Calculated properties

Q: What does r2SCAN+rVV10 give for RbAgTe in P4/nmm?
A: The cell volume per atom is 32.1 Å³ per atom.

Task: estimate the r2SCAN meta-GGA result for Li2Ge2O5 in P4/nmm.
Answer: cell volume per atom 10.3 Å³ per atom

Task: estimate the Stillinger-Weber (force field) result for zinc-blende CdSe.
Answer: cell volume per atom 27.7 Å³ per atom
As measured, CdSe (P63mc) has a volume of 28.05 Å³/atom (diffraction).

Task: estimate the r2SCAN+rVV10 result for K3GaF6 in Fm-3m.
Answer: cell volume per atom 16.1 Å³ per atom
In experiments on it, the volume is 16.26 Å³/atom (diffraction).

Q: What does r2SCAN+rVV10 give for scandium sulfide (Sc2S3) in Pbcn?
A: The cell volume per atom is 20.4 Å³ per atom.

Task: estimate the r2SCAN meta-GGA result for chalcopyrite CuAlSe2 in I-42d.
Answer: cell volume per atom 21.6 Å³ per atom
In the lab, CuAlSe2 (I-42d) shows a volume of 21.54 Å³/atom (diffraction).

Q: What does r2SCAN meta-GGA give for potassium uranium oxide (K3U4O13) in I4/mmm?
A: The cell volume per atom is 15.1 Å³ per atom.

Task: estimate the PET-OMat-S (machine-learned potential) result for α-AlF3 in R-3c (+3% biaxial strain in the (0001) plane) (remark: doubtful).
Answer: cell volume per atom 12.2 Å³ per atom
In the lab, unstrained AlF3 (R-3c) shows a volume of 10.90 Å³/atom (diffraction).

Task: estimate the r2SCAN meta-GGA result for cubic LaH2.
Answer: cell volume per atom 15.2 Å³ per atom
In experiments on it, the volume is 15.17 Å³/atom (diffraction).

Task: estimate the DFT (PBE) result for magnesium zinc tin oxide (MgZnSnO4) in Imma.
Answer: cell volume per atom 11.8 Å³ per atom

Task: estimate the DFT-LDA result for cubic Laves phase ZrMo2 (biaxial ε_∥ = -0.8%, (001) plane).
Answer: cell volume per atom 17.4 Å³ per atom
In experiments on unstrained ZrMo2 (Fd-3m), the volume is 18.36 Å³/atom (diffraction).

Task: estimate the r2SCAN meta-GGA result for 2H-InAs (external pressure of 1 GPa).
Answer: cell volume per atom 28.0 Å³ per atom
When InAs (F-43m) at ambient pressure is measured, the volume is 27.79 Å³/atom (diffraction).

Task: estimate the PET-OMat-S (machine-learned potential) result for intermetallic AuIn2 in Fm-3m (external pressure of 2 GPa).
Answer: cell volume per atom 23.7 Å³ per atom
When AuIn2 (Fm-3m) at ambient pressure is measured, the volume is 22.91 Å³/atom (diffraction).

Q: What does r2SCAN+rVV10 give for CuSe2O5 in C2/c?
A: The cell volume per atom is 15.0 Å³ per atom.
In the lab, it shows a volume of 13.97 Å³/atom (292 K, diffraction).

Q: What does r2SCAN+rVV10 give for cadmium indium gallium telluride (CdInGaTe4) in I-4?
A: The cell volume per atom is 33.4 Å³ per atom.

Q: What does PBEsol+D3 give for rhombohedral Sb in R-3m (external pressure of 2 GPa)?
A: The cell volume per atom is 28.0 Å³ per atom.
When Sb (R-3m) at ambient pressure is measured, the volume is 29.99 Å³/atom (78 K, diffraction).